Crystal; Symmetry; Case; Method; Remark; Result; expt.
Li2Ag4P6O18·2H2O; P-1, No. 2; -; HSE; -; "theoretical least direct gap 4.35 eV; theoretical band gap with spin-orbit coupling 4.27 eV"; -
C6H20FeN14O8; P-1; -; r2SCAN+rVV10; -; theoretical least direct gap 1.27 eV; -
CaReB4; Pbam; -; r²SCAN; -; theoretical least direct gap 0.59 eV; -
VO2F; Pmmn, No. 59; -; HSE; -; theoretical least direct gap 3.26 eV; -
Ba5Ti2N6; P-1; -; HSE; -; "theoretical least direct gap 2.49 eV; theoretical band gap with spin-orbit coupling 2.42 eV"; -
rutile-type SiO2; -; -; r²SCAN; -; theoretical least direct gap 6.51 eV; optical gap 8.75 eV (single crystal, 290 K, optical absorption threshold)
Rb3Y3NpSe8; R-3m, No. 166; -; HSE; -; theoretical least direct gap 2.49 eV; -
Li2BaNpF8; C2; -; HSE; -; theoretical least direct gap 4.05 eV; -
wolframite-type InVO4; -; -; HSE; -; "theoretical least direct gap 3.04 eV; theoretical band gap with spin-orbit coupling 3.04 eV"; -
chalcopyrite CuAlSe2; I-42d; -; r2SCAN+D4; -; theoretical least direct gap 1.56 eV; band gap 2.67 eV (chalcopyrite)
In2Te5(I); Cc; -; HSE; -; theoretical least direct gap 1.64 eV; -
MgNi2WO6; R3; -; r2SCAN+U; -; "theoretical least direct gap 2.98 eV; theoretical band gap with spin-orbit coupling 2.85 eV"; -
NaCl; -; on the r2SCAN structure; PBE0; -; theoretical least direct gap 7.28 eV; band gap 8.5 eV (rock-salt, approximate)
BaZr(BO3)2; R-3c, No. 167; -; HSE; -; "theoretical least direct gap 6.04 eV; theoretical band gap with spin-orbit coupling 6.04 eV"; -
Sr2CoZrO6; Fm-3m, No. 225; -; HSE; -; theoretical least direct gap 2.35 eV; -
PrH2Cl; R-3m, No. 166; -; HSE; 4f levels left out; theoretical least direct gap 2.72 eV; -
Li3GeF7; Cm, No. 8; -; HSE; -; "theoretical least direct gap 8.06 eV; theoretical band gap with spin-orbit coupling 8.01 eV"; -
RbNpCl2F6; Immm, No. 71; -; HSE; -; theoretical least direct gap 3.53 eV; -
beta-TeO2; Pbca, No. 61; -; r2SCAN+rVV10; -; "theoretical least direct gap 3.05 eV; theoretical band gap with spin-orbit coupling 3.00 eV"; optical gap 3.7 eV (optical absorption)
CsTaI6; C2/c, No. 15; -; HSE; -; "theoretical least direct gap 1.65 eV; theoretical band gap with spin-orbit coupling 1.27 eV"; -
Zn2TeSe; I-42d, No. 122; -; HSE; -; "theoretical least direct gap 2.29 eV; theoretical band gap with spin-orbit coupling 2.08 eV; theoretical least direct gap with spin-orbit coupling 2.08 eV"; ZnSe0.5Te0.5 (alloy, F-43m): band gap 2.12 eV
ErPa4O10; I4/m, No. 87; -; HSE; 4f levels left out; theoretical least direct gap 0.33 eV; -
Na2Pb3PuS6; C2/m; -; HSE; -; theoretical least direct gap 1.39 eV; -
ZnRh4O8; F-43m, No. 216; no spin; HSE; -; "theoretical least direct gap 0.73 eV; density 6.47 g/cm³"; -
TlPb2AlF8; P-1, No. 2; -; HSE; -; "theoretical least direct gap 5.33 eV; theoretical band gap with spin-orbit coupling 5.08 eV; theoretical least direct gap with spin-orbit coupling 5.08 eV"; -
monoclinic Cu2GeS3; Cc; -; HSE; -; "theoretical least direct gap 1.20 eV; theoretical band gap with spin-orbit coupling 1.19 eV"; band gap 1.65 eV (powder, 295 K, quantum-efficiency edge), band gap 1.59 eV (exciton photoluminescence)
MgAl2O4; Cmcm, No. 63; -; r²SCAN; -; theoretical least direct gap 6.16 eV; -
La(SeO3)2; P21/c, No. 14; -; HSE; -; theoretical least direct gap 1.57 eV; -
BaB2C2; P4/mbm, No. 127; -; HSE; -; "theoretical least direct gap 0.41 eV; theoretical band gap with spin-orbit coupling 0.10 eV; theoretical least direct gap with spin-orbit coupling 0.30 eV"; -
Pb4GeTeS4; R3m; -; r2SCAN+rVV10; -; "theoretical least direct gap 0.67 eV; theoretical band gap with spin-orbit coupling 0.29 eV"; -
AgCd2AlTe4; I-42m, No. 121; -; HSE06+D3; -; "theoretical least direct gap 1.97 eV; density 5.77 g/cm³; energy above competing phases 2 meV/atom"; -
MnP2O7; P63/m, No. 176; -; HSE; -; theoretical least direct gap 3.80 eV; -